DFT results

1. YScSiS in #63: DFT-PBEsol energy of formation -1.55 eV/atom
2. barium chlorovanadate in #176: DFT (r2SCAN) energy of formation -3.15 eV/atom
3. AuSn2S in #166: DFT (r2SCAN) energy of formation -0.21 eV/atom
4. Sc4Rh4TeS3 in #215: DFT (r2SCAN) energy of formation -1.14 eV/atom
5. Heusler Co2MnGe: r²SCAN+D3 energy of formation -0.31 eV/atom; vs measured: formation enthalpy = -126.4 kJ/mol (powder, 298 K, high-temperature direct synthesis calorimetry)
6. Sr2AlRuO6 in Fm-3m: DFT (r2SCAN) energy of formation -2.62 eV/atom
7. chromium thiophosphate in #12: r²SCAN+rVV10 energy of formation -0.52 eV/atom
8. LiGe2P3 in #9: PET-MAD-S 1.6 (machine-learned potential) energy of formation -0.22 eV/atom
9. Mn2Au3Cu in #123: WC (remark: doubtful: it includes the strain energy of another functional's geometry) energy of formation -0.04 eV/atom
10. LaAcAl2O6 in Fm-3m: DFT (r2SCAN) energy of formation -3.60 eV/atom
11. In2CoNiSb2 in R3m: PET-OMat-S (machine-learned potential) energy of formation -0.09 eV/atom
12. La5CSe4 in #79: r²SCAN+rVV10 energy of formation -1.86 eV/atom
13. MnNb3O6 in #12: r²SCAN+U energy of formation -2.62 eV/atom
14. ZrTa7C4 in #6: DFT (r2SCAN) energy of formation -0.69 eV/atom
15. Ba4CoI2O12 in #166: DFT (r2SCAN) energy of formation -1.81 eV/atom
16. InGa3Se3S in #6: r²SCAN+D4 (remark: doubtful: it includes the strain energy of another functional's geometry) energy of formation -0.68 eV/atom